DFT results

When AcFeH$_{6}$K (P3m1, no. 156) is calculated with PET-OMat-S (machine-learned potential), the bulk modulus is 25 GPa.
We ran the study of doping limits (r2SCAN, against HSE06's band edges) on beta-Ga2Se3 (Cc) and found that its n-type doping limit below the conduction-band bottom is 0.011 eV and its p-type doping limit above the valence-band top is -0.02 eV.
We ran r2SCAN on Zr3Pd4Ga4 (Immm) and found that its interband ε2 (3 eV) is 12 and its interband ε2 (5 eV) is 11.
When the 121Sb Mössbauer spectrum of Hf$_{4}$MnSb$_{2}$Zr (I4/mcm, no. 140) is calculated with r2SCAN, the isomer shift against InSb (Sb) is 2.15 mm/s, the quadrupole coupling (Sb) is -6.39 mm/s, the field gradient Vzz (Sb) is 14.6 ×10²¹ V/m² and the field gradient's asymmetry (Sb) is 0.95.
When Cr$_{3}$F$_{12}$LiTl$_{2}$ (C2, no. 5) is calculated with r2SCAN+U, the distance to the next valence band of its spin is 0.00 eV.
We ran r2SCAN+rVV10 with dielectric-dependent hybrid r2SCAN band edges on InP(100) on a ZnSe(100) substrate, coincidence cell 2 and found that its valence offset (film less substrate) is 0.28 eV.
When NaLiUF6 (P42nm) is calculated with r2SCAN+U, the calculated band gap is 2.2 eV.
When Sc$_{2}$Se$_{2}$Te (Immm, no. 71) is calculated with a calculation of effective masses (r2SCAN on HSE06+D3's structure, without spin-orbit coupling), the distance from the holes' edge to the other spin's is 0.00 eV.
We ran r2SCAN on the (10-110) surface of Zr5CN4 (R-3m) (ending in Zr5CN4 over Zr5CN4) and found that its outer atoms move out from slab middle (N) is 0.02 Å and its outer atoms move out from slab middle (C) is 0.06 Å.
We ran PBEsol on a Zn-for-Co substitution (Zn$_{\mathrm{Co}}$) in Al$_{3}$Co$_{2}$ (I4/mmm, no. 139) (1 out of 10) and found that its substitution energy is 1.5 eV.
When positive charge carriers (holes) in β-strontium cyanamide (R$\bar{3}$m, no. 166) is calculated with HSE06 + spin-orbit coupling, the Seebeck coefficient at 600 K (doping 1e+18 per cm³) is 700 μV/K, the Seebeck coefficient at 600 K (doping 1e+19 per cm³) is 502 μV/K, the Seebeck coefficient at 600 K (doping 1e+20 per cm³) is 308 μV/K and the Seebeck coefficient at 600 K (doping 1e+21 per cm³) is 143 μV/K.
When sodium chromium pyrophosphate (P2$_{1}$/c, no. 14) is calculated with r2SCAN+U shifted to the HSE06 gap, the refractive index at 589 nm (at 4° from a) is 1.67, the refractive index at 589 nm (along b) is 1.70 and the refractive index at 589 nm (nearly perpendicular to the ab plane) is 1.71.
When FePd$_{4}$Sc$_{5}$ (P4/mmm, no. 123) is calculated with MS0, the volume is 17 Å³ per atom.
We ran r2SCAN+U on CoCs$_{2}$O$_{12}$U$_{3}$ (R$\bar{3}$m, no. 166) and found that its field gradient Vzz (Cs) is 1.47 ×10²¹ V/m², its field gradient's asymmetry (Cs) is 0.00, its quadrupole coupling size (Cs) is 0.122 MHz, its highest NQR line (Cs) is 0.026 MHz, its field gradient Vzz (Co) is 13.8 ×10²¹ V/m² and its field gradient's asymmetry (Co) is 0.02.
When Al$_{5}$Bi$_{3}$O$_{12}$ (Ia$\bar{3}$d, no. 230) is calculated with r2SCAN shifted to the HSE06 gap + spin-orbit coupling, the onset of direct absorption at 10 per μm is 4.16 eV, the direct absorption at 589 nm is 0.00 per μm and the efficiency of an ideal solar cell 0.5 μm thick by direct absorption is 0.0 %.
We ran PBEsol on B20 cobalt monosilicide (remark: without LO-TO splitting) and found that its top optical phonon is 437 cm⁻¹. Experiment gives CoSi (P213) a highest zone-centre phonon of 423.4 cm⁻¹ (B20 cubic, single crystal, 40 K, inelastic neutron scattering).
We ran PET-MAD-S 1.6 (machine-learned potential) on As$_{3}$In$_{4}$N (P3m1, no. 156) (with the lattice vectors of In$_{4}$NP$_{3}$) and found that its lowest optical phonon at the zone centre (negative if imaginary) is 27.83 cm⁻¹.
We ran HSE06 on PtSe$_{8}$Sn$_{2}$Ti (P3m1, no. 156) and found that its calculated widest gap near the Fermi level is 0.400 eV and its calculated gap between filled and empty levels is 0.400 eV.
We ran r2SCAN on MoNb$_{3}$Ti (Cm, no. 8) and found that its energy of formation is 0.0 eV per atom.
We ran HSE06 on ZnGa2SnN4 (I-4) and found that its calculated band gap is 1.9 eV.
We ran r2SCAN+rVV10 on C2/m CoGe(001) on I4/mmm Sr3Ti2O7(001) (remark: this method failed a lab check: work of separation) and found that its work of separation is 1.54 J/m².
When CoFeMnSn (Pmmm, no. 47) is calculated with HSE06 (remark: doubtful: it relaxed to a cell whose proportions differ from the given one's by over 8%), the calculated band gap is 0.0 eV.
When O$_{4}$SnZr (I4$_{1}$/amd, no. 141) is calculated with WC, the lowest optical phonon at the zone centre (negative if imaginary) is -43.15 cm⁻¹.
When BeCdSn<sub>2</sub>P<sub>4</sub> (#121) is calculated with HSE06, the net moment is 0.0 μB per atom.